{"formula": "α-Ag3VO4", "xc": "rVV10", "formation energy [eV per atom]": -1.25}
{"formula": "NbTaTi2O8", "sg": "C222", "xc": "LAK", "remark": "doubtful: it includes the strain energy of another functional's geometry", "formation energy [eV per atom]": -3.11}
{"formula": "zinc blende AlN", "xc": "hybrid DFT (HSE06)", "formation energy [eV per atom]": -1.49, "measured": "AlN (hexagonal, P63mc): formation enthalpy = -318 kJ/mol (298 K)"}
{"formula": "AgSeO3", "sg": "P21/m", "xc": "r²SCAN+rVV10", "formation energy [eV per atom]": -0.50}
{"formula": "Ga5Al2As5Sb2", "sg": "R3m", "xc": "PET-OMAD-S+D3(BJ) (machine-learned potential)", "formation energy [eV per atom]": -0.19}
{"formula": "CrCoAl", "sg": "I4mm", "xc": "RPA@r²SCAN", "formation energy [eV per atom]": -0.14}
{"formula": "In5GaP2Sb4", "sg": "Cm", "xc": "DFT (PBEsol)", "formation energy [eV per atom]": -0.09}
{"formula": "CaSnO3", "sg": "R-3", "xc": "DFT (r2SCAN)", "formation energy [eV per atom]": -2.49}
{"formula": "GeSi3", "sg": "I-42d", "xc": "HSE06+D3", "formation energy [eV per atom]": 0.01}
{"formula": "TaW4", "sg": "I4/mmm", "xc": "mBEEF", "formation energy [eV per atom]": -0.09}
{"formula": "Nb3Ti2Mo4", "sg": "P-3m1", "xc": "MACE-MPA-0 (machine-learned potential)", "formation energy [eV per atom]": -0.11}
{"formula": "Bi3AuS5", "sg": "C2/m", "xc": "r²SCAN+rVV10", "formation energy [eV per atom]": -0.34}
{"formula": "PbMg4GeV2O12", "sg": "I-42d", "xc": "DFT (r2SCAN)", "formation energy [eV per atom]": -2.53}
{"formula": "C12H24N10O8Zn", "sg": "P-1", "xc": "r²SCAN+rVV10", "formation energy [eV per atom]": -0.42}
{"formula": "Li2CaUF8", "sg": "I-4", "xc": "r²SCAN+U", "formation energy [eV per atom]": -3.82}
{"formula": "MnZn11Ga", "sg": "Cm", "xc": "MACE-MPA-0 (machine-learned potential)", "formation energy [eV per atom]": 0.02}
{"formula": "CaPdAg", "sg": "Imma", "xc": "DFT (PBEsol)", "formation energy [eV per atom]": -0.51}
{"formula": "Sc2Pd6Ga", "sg": "R-3m", "xc": "DFT (r2SCAN)", "formation energy [eV per atom]": -0.72}
{"formula": "ZrNbAl4", "sg": "F-43m", "xc": "r²SCAN-L", "formation energy [eV per atom]": -0.47}
{"formula": "HgZnF5", "sg": "C2/c", "xc": "DFT (r2SCAN)", "formation energy [eV per atom]": -1.80}
{"formula": "ScYN2", "sg": "Pmmn", "xc": "DFT (PBEsol)", "formation energy [eV per atom]": -1.90}
{"formula": "Zn4Se3Te", "sg": "Cm", "xc": "hybrid DFT (HSE06)", "formation energy [eV per atom]": -0.79}
{"formula": "Sr2GaTaO6", "sg": "I4/m", "xc": "DFT (r2SCAN)", "formation energy [eV per atom]": -3.05}
{"formula": "RbPaSe2Cl", "sg": "P2_1/m", "xc": "r²SCAN+rVV10", "formation energy [eV per atom]": -1.85}
{"formula": "Mg4Mn4Si3Ge", "sg": "I4mm", "xc": "DFT-LDA", "remark": "not the ground state", "formation energy [eV per atom]": -0.23}
{"formula": "Y6As2PSe3", "sg": "C2/m", "xc": "DFT (r2SCAN)", "formation energy [eV per atom]": -2.00}
{"formula": "Zn5Se2S2Te", "sg": "Imm2", "xc": "DFT (PBEsol)", "formation energy [eV per atom]": -0.65}
{"formula": "SrBiAs", "sg": "P2_1/m", "xc": "r²SCAN+rVV10", "formation energy [eV per atom]": -0.83}
{"formula": "ThNiCd", "sg": "Cmcm", "xc": "DFT (r2SCAN)", "formation energy [eV per atom]": -0.39}
{"formula": "corundum-type Mg4Nb2O9", "xc": "DFT (r2SCAN)", "formation energy [eV per atom]": -3.00, "measured": "formation enthalpy = -4424 kJ/mol (powder, DSC heat of reaction of MgO with Nb2O5)"}
{"formula": "Zr2TiZn5", "sg": "I4/mmm", "xc": "DFT (r2SCAN)", "formation energy [eV per atom]": -0.25}
{"formula": "RhNiSi3Ge", "sg": "P2/m", "xc": "DFT (r2SCAN)", "formation energy [eV per atom]": -0.34}